{"formula": "PbSe2Te2Zn3", "sg": "Cm", "xc": "MS0", "calculated direct gap Eg,dir [eV]": 1.490}
{"formula": "AlMg2Pd3", "sg": "P-3m1", "xc": "r2SCAN", "nearest-neighbour Mg–Pd distance [angstrom]": 2.65, "nearest-neighbour Pd–Al distance [angstrom]": 2.67}
{"formula": "F8Li2NaPd", "sg": "P2/m", "xc": "r2SCAN", "modulus of the lithium nuclear quadrupole coupling e²Qq/h [MHz]": 0.040, "highest zero-field quadrupole resonance frequency of the Li nuclei [MHz]": 0.021}
{"formula": "interface between yttrium and cadmium telluride (001)", "xc": "r2SCAN with HSE06 band edges", "remark": "this method failed a lab check: a barrier's change between two contacts on one III–V crystal; this method failed a lab check: a barrier's change between two nitrides or other such compounds on Si or Ge", "φBn [eV]": -0.130, "φBp [eV]": 1.37}
{"formula": "Y2FeSi", "sg": "Amm2", "xc": "r2SCAN", "(ρλ)_max (worst transport axis) [×10⁻¹⁶ Ω m²]": 203, "charge-current spin polarization Pj [%]": 73}
{"formula": "C8H5FeNO2S", "sg": "P2_1/m", "xc": "r2SCAN", "r2SCAN Eg w/o SOC [eV]": 2.55}
{"formula": "vanadium(IV) oxide (VO2)", "sg": "C2/m", "xc": "r2SCAN+U", "band gap pressure coefficient [meV/GPa]": -10.8, "calculated dE_g/d ln V [eV]": 1.36, "calculated derivative of the smallest direct gap with respect to ln V [eV]": 1.36, "d ln M/d ln V": 0.45, "bulk modulus of elasticity [GPa]": 126, "experiment": "VO2 (monoclinic M1, P21/c): bulk modulus 194 GPa (single crystal, 300 K, single-crystal XRD equation of state)"}
{"formula": "LaY4", "sg": "R-3m", "xc": "PET-OMat-S (machine-learned potential)", "mean atomic volume [Å³/atom]": 33.3}
{"formula": "AmCaLi6O6", "sg": "P-31c", "xc": "r2SCAN", "μ_Am [μB]": 4.64, "μ_O [μB]": -0.03}
{"formula": "Ca3Cd", "sg": "Pm-3m", "xc": "PBEsol", "mean atomic volume [Å³/atom]": 32.6}
{"formula": "uraninite (uranium(IV) oxide)", "xc": "r2SCAN+U", "compression modulus [GPa]": 204, "experiment": "bulk modulus 212 GPa (cubic, 293 K, polycrystal average from single-crystal data)"}
{"formula": "N2SbSnTi4", "sg": "P-6m2", "xc": "r2SCAN", "Vzz at the N nucleus [×10²¹ V/m²]": -0.43, "N-site field-gradient asymmetry parameter": 0.00, "modulus of the nitrogen nuclear quadrupole coupling e²Qq/h [MHz]": 0.212, "highest zero-field quadrupole resonance frequency of the N nuclei [MHz]": 0.159}
{"formula": "Ag2Ga2Se3S", "sg": "C2", "xc": "Boltzmann equation in r2SCAN", "coherence fraction κC/(κP + κC) at 300 K from r2SCAN BTE calculations [%]": 21.72, "lattice thermal conductivity anisotropy ratio κ_max/κ_min at 300 K (BTE, r2SCAN)": 1.35, "lowest principal lattice thermal conductivity at 300 K from the phonon Boltzmann equation with r2SCAN force constants [W/mK]": 0.48, "mean relative phonon linewidth at 300 K (BTE, r2SCAN) [%]": 5.16, "average κL at 300 K (BTE, r2SCAN) [W/mK]": 0.58}
{"formula": "AlAu4In", "sg": "C2/m", "xc": "r2SCAN", "electron occupation of the 3p subshell per aluminum atom": 2.3, "mean energy of the filled aluminum 3p states measured from the Fermi level [eV]": -4.36}
{"formula": "BaMg2Sb2(0001)/InGaAs2(100) [zincblende (110)] stack", "xc": "r2SCAN+rVV10 with HSE06 band edges", "hole barrier from BaMg2Sb2 into InGaAs2 [eV]": 0.00, "electron barrier from InGaAs2 into BaMg2Sb2 [eV]": 0.61}
{"formula": "Ca5O15Sb3Ta", "sg": "P3m1", "xc": "TPSSh", "calculated direct gap Eg,dir [eV]": 2.706}
{"formula": "HgPuO4", "sg": "P21/c", "xc": "r2SCAN", "conduction-band density-of-states effective mass [m_0]": 1.9, "electron effective density of states (Nc) at 300 K [cm⁻³]": 6.5e+19, "energy distance to the next-lowest conduction band with the same spin orientation [eV]": 0.22, "spin splitting between the conduction band edges [eV]": 0.61, "effective hole mass [m_0]": 3.1, "mh* (DOS) [m_0]": 4.4}
{"formula": "amorphous Si65Y24Al11 oxide", "xc": "r2SCAN+rVV10", "remark": "a learned potential made the glass", "harmonic vibrational heat capacity per unit mass at 100 K [J g⁻¹ K⁻¹]": 0.239, "harmonic vibrational heat capacity per unit mass at 150 K [J g⁻¹ K⁻¹]": 0.368, "harmonic vibrational heat capacity per unit mass at 200 K [J g⁻¹ K⁻¹]": 0.473, "harmonic vibrational heat capacity per unit mass at 250 K [J g⁻¹ K⁻¹]": 0.559, "harmonic vibrational heat capacity per unit mass at 300 K [J g⁻¹ K⁻¹]": 0.629, "harmonic vibrational heat capacity per unit mass at 400 K [J g⁻¹ K⁻¹]": 0.732}
{"formula": "AsCuGeZr", "sg": "P4/nmm", "case": "electrons as charge carriers", "xc": "r2SCAN + spin-orbit coupling", "remark": "The undoped crystal's own electrons and holes change the coefficient by 10 μV/K or more up to 10²¹ per cm³ at 300 K, up to 10²¹ at 600 K and up to 10²¹ at 900 K, and the second set's often at heavier doping and lower temperature too. Those values hang on the overlap, and on giving electrons and holes the same relaxation time. r2SCAN can close a real gap", "peak relaxation-time-normalized power factor at 600 K [×10¹⁰ W/(m K² s)]": 5.0, "peak relaxation-time-normalized power factor at 900 K [×10¹⁰ W/(m K² s)]": 10}
{"formula": "Se2Te2TiZr", "sg": "P3m1", "case": "-1% [11-20] uniaxial strain", "xc": "rVV10", "lowest zone-center optical phonon frequency (negative if imaginary) [cm⁻¹]": 23.75}
{"formula": "AlAs0.6875P0.3125/In0.0625Ga0.9375As on GaAs(001)", "xc": "HSE06 + spin-orbit coupling", "electron barrier from AlAs0.6875P0.3125 into In0.0625Ga0.9375As [eV]": -0.026, "hole barrier from AlAs0.6875P0.3125 into In0.0625Ga0.9375As [eV]": -0.712, "calculated Eg(AlAs0.6875P0.3125) [eV]": 1.930, "calculated Eg(In0.0625Ga0.9375As) [eV]": 1.191}
{"formula": "wolframite-type magnesium molybdate", "xc": "vdW-DF3-opt2", "lowest zone-center optical phonon frequency (negative if imaginary) [cm⁻¹]": 110.3}
{"formula": "Ag2Al3Hf2IrZr", "sg": "Amm2", "xc": "r2SCAN", "unscreened Drude ħω_p [eV]": 3.04, "minimum unscreened ħω_p over polarizations [eV]": 2.71, "ħω of the lowest plasmon [eV]": 14.78, "plasmonic quality factor −ε1/ε2 at 633 nm": 0.03, "solar-weighted absorptance of an optically thick sample [%]": 47, "visible transmittance T_vis at a film thickness of 10 nm [%]": 30}
{"formula": "As3C3V4W2", "sg": "C2/c", "xc": "r2SCAN", "DOS at EF with SOC [per eV per atom]": 0.55}
{"formula": "Cu3IrMg6Rh2", "sg": "C2/m", "case": "at 6 GPa", "xc": "r2SCAN", "remark": "without LO-TO splitting", "top zone-centre optical mode [cm⁻¹]": 366}
{"formula": "FeO5PZn", "sg": "Cc", "xc": "r2SCAN+U", "Vzz at the Zn nucleus [×10²¹ V/m²]": -11.8, "Zn-site field-gradient asymmetry parameter": 0.23, "modulus of the zinc nuclear quadrupole coupling e²Qq/h [MHz]": 34.8, "highest zero-field quadrupole resonance frequency of the Zn nuclei [MHz]": 10.3, "Vzz at the Fe nucleus [×10²¹ V/m²]": -14.4, "Fe-site field-gradient asymmetry parameter": 0.18}
{"formula": "LaSb3O9", "sg": "Cmcm", "case": "O vacancy, site 16h at 0.2 0.11 0.1, in the growth that favours it most", "xc": "r2SCAN with HSE06 band edges", "remark": "further charges may be stable", "E_form (EF at midgap) [eV]": 1.25}
{"formula": "niobium(110) on top of wurtzite-structured beryllium oxide (10−10)", "xc": "r2SCAN+rVV10 with HSE06 band edges", "φBn [eV]": 4.75}
{"formula": "CoO6Sr3Zn", "sg": "C2/c", "case": "(001) surface plane, terminated by O over Sr and, on the other side, terminated by O over Co", "xc": "r2SCAN+U", "average surface energy [J m-2]": 1.31, "energy of occupied surface states above the valence band maximum [eV]": 0.62, "average tensile surface stress (τ11 + τ22)/2 [N/m]": 0.1}
{"formula": "AsBiSe3", "sg": "P2_1/m", "xc": "r2SCAN+rVV10 shifted to the HSE06 gap", "calculated absorption onset energy minus bandgap [eV]": 0.45, "photon energy hν at the 10 per micron onset of direct absorption [eV]": 1.52, "α at 589 nm (direct transitions only) [per μm]": 45, "ideal solar cell efficiency for a 0.5 μm thick absorber with direct absorption only [%]": 17.2}
{"formula": "AcAl4PtSi2", "sg": "P4/mmm", "xc": "r2SCAN", "partial DOS of Ac 6d states at EF per eV and Ac atom": 0.31, "partial DOS of Ac 5f states at EF per eV and Ac atom": 0.16, "partial DOS of Pt 5d states at EF per eV and Pt atom": 0.058, "partial DOS of Al 3p states at EF per eV and Al atom": 0.14, "partial DOS of Si 3p states at EF per eV and Si atom": 0.21}
{"formula": "Y2P4O13", "sg": "C2221", "case": "at 300 K", "xc": "r2SCAN", "phonon thermal conductivity [W/mK]": 1.6, "lattice contribution to thermal conductivity in the isotopically pure limit [W/mK]": 1.6, "κ_lat (grain size 100 nm) [W/mK]": 1.3, "thermal diffusivity due to phonons [mm²/s]": 0.82, "volumetric heat capacity at constant volume [MJ/(m³ K)]": 1.92}